Calculated properties

rock-salt RbI was studied in PBE, where its cell volume per atom equals 53 Å³/atom. As measured, it has a volume of 49.21 Å³/atom (diffraction).
Al3AsSb2 (P3m1, no. 156) ([0001] axis strained uniaxially by -1.5%) was studied in PBEsol (remark: without LO-TO splitting), where its highest optical phonon frequency at Γ equals 359 cm^-1.
intermetallic KAu (Pm-3m, no. 221) was studied in r2SCAN, where its net magnetic moment μ equals 0.0 μB per atom.
Within r2SCAN, SbS2 (C2/m, no. 12) is found to have a high-frequency dielectric constant ε∞ (r2SCAN) of 8.30.
UB2O6 (C2, no. 5) was studied in r²SCAN+rVV10, where its calculated lowest direct bandgap equals 2.77 eV.
Within HSE06, potassium niobium sulfide (KNbS2) (P63/mmc, no. 194) is found to have a calculated lowest direct bandgap of 1.67 eV.
lutetium bismuth oxide (LuBiO3) (R3c, no. 161) was studied in HSE06, where its calculated lowest direct bandgap equals 4.44 eV.
intermetallic LuIr2 (R-3m, no. 166) was studied in PBE, where its net magnetic moment μ equals 0.0 μB per atom.
Within r²SCAN+rVV10, a Cu2Al2SeS3(100) slab (Pm, no. 6) is found to have a surface semilocal ionization energy of 4.92 eV and a surface χ (semilocal DFT) of 3.21 eV.
Within PBEsol, alpha-MoB2 (P6/mmm) (at 15 GPa) is found to have a cell length a of 2.983 Å, a cell length c of 3.222 Å, a theoretical density of 7.864 g/cm3, an avg. NN distance rNN of 1.934 Å, a d_min(Mo–first shell) of 2.358 Å and a maximum distance from Mo to its first-shell neighbors of 2.358 Å. As measured, MoB2 (AlB2 type, P6/mmm) at ambient pressure has a = 3.05, c = 3.113 Å. As measured, MoB2 (hexagonal, P6/mmm) at ambient pressure has a density of 7.8 g/cm³.
zinc-blende BSb was studied in PET-OMAD-S (machine-learned potential) (remark: without LO-TO splitting), where its highest optical phonon frequency at Γ equals 591 cm^-1.
intermetallic Li2CaNi9 (R-3m, no. 166) was studied in r2SCAN, where its net magnetic moment μ equals 0.4 μB per atom.
intermetallic ZrZnInAl (P4/mmm, no. 123) was studied in r2SCAN, where its theoretical density equals 6.75 g/cm3, its signed distance to the hull of all other phases (positive above) equals 6 meV/atom and its Fermi-level density of states equals 0.22 per eV per atom.
Within PBE+D3(BJ), a sheet of YGaSe3 (P3m1) (1 layer) is found to have a cleavage energy of 0.4 J/m^2.
Within r²SCAN+rVV10, Hg4BrF (I4mm, no. 107) is found to have a formation energy from the elements of -0.4 eV per atom.
magnesium manganese arsenide (MgMn2As2) (Cm, no. 8) was studied in r2SCAN, where its theoretical density equals 4.70 g/cm3, its signed distance to the hull of all other phases (positive above) equals 98 meV/atom and its E_coh equals 3.25 eV per atom.